CdTe2 in No. 205, temperature: 300 / Boltzmann equation in r2SCAN+rVV10 / mean lattice thermal conductivity at 300 K by the Boltzmann equation in r2SCAN 0.79 W/(m K) / lattice thermal conductivity in its worst direction at 300 K by the Boltzmann equation in r2SCAN 0.79 W/(m K) / ratio of the best direction's lattice thermal conductivity to the worst's at 300 K by the Boltzmann equation in r2SCAN 1.00 / mean width of the phonons, as a share of their frequency, at 300 K by the Boltzmann equation in r2SCAN 6.80 % / share of the lattice thermal conductivity that is tunnelling between modes at 300 K by the Boltzmann equation in r2SCAN 22.43 %
ScSbO4 in No. 65, temperature: 300 / Boltzmann equation in r2SCAN / mean lattice thermal conductivity at 300 K by the Boltzmann equation in r2SCAN 34.33 W/(m K) / lattice thermal conductivity in its worst direction at 300 K by the Boltzmann equation in r2SCAN 20.08 W/(m K) / ratio of the best direction's lattice thermal conductivity to the worst's at 300 K by the Boltzmann equation in r2SCAN 2.61 / mean width of the phonons, as a share of their frequency, at 300 K by the Boltzmann equation in r2SCAN 0.90 % / share of the lattice thermal conductivity that is tunnelling between modes at 300 K by the Boltzmann equation in r2SCAN 1.00 %
PbMoO4 in No. 14, temperature: 300 / Boltzmann equation in r2SCAN / mean lattice thermal conductivity at 300 K by the Boltzmann equation in r2SCAN 0.70 W/(m K) / lattice thermal conductivity in its worst direction at 300 K by the Boltzmann equation in r2SCAN 0.52 W/(m K) / ratio of the best direction's lattice thermal conductivity to the worst's at 300 K by the Boltzmann equation in r2SCAN 1.66 / mean width of the phonons, as a share of their frequency, in r2SCAN at 300 K 6.7 % / share of the lattice thermal conductivity that is tunnelling between modes in r2SCAN at 300 K 65 % [experiment: PbMoO4 (I41/a): thermal conductivity 1.5 W/(m K) (295 K, quoted from Pinnow et al.)]